First-principles data

Crystal; Space group; measured; Method; Result
FeTlCl6; R-3; -; r2SCAN+rVV10; E_f -0.99 eV atom⁻¹
Pd2RbF5; Imma; -; DFT-r2SCAN; "maximum local moment m_max 1.36 μ_B; volume magnetization μ0M 0.00 T; energy of the lowest non-ferromagnetic order relative to the ferromagnetic state -16 meV per magnetic atom"
L12 Pd3La; -; -; DFT-PBEsol; "elastic stiffness coefficient c44 58.57 GPa; Voigt-Reuss-Hill Poisson ratio ν_VRH 0.324; isotropic aggregate VP 4.347 km/s; polycrystalline transverse sound velocity 2.219 km/s; Debye temperature ΘD from the average sound velocity 283.1 K"
CsSnSb; P63mc; -; HSEsol; mean atomic volume 39.9 Å³ per atom
Ruddlesden-Popper ZrBa2S4; -; -; DFT-r2SCAN; mean atomic volume 28.1 Å³ per atom
PbAgY; P-62m; -; DFT-r2SCAN; magnetic moment 0.00 μ_B/atom
AlPtY; Pnma; -; DFT-r2SCAN; mean atomic volume 19.6 Å³ per atom
MoP (molybdenum phosphide); P-6m2; volume = 14.35 Å³/atom (diffraction); LAK; mean atomic volume 14.8 Å³ per atom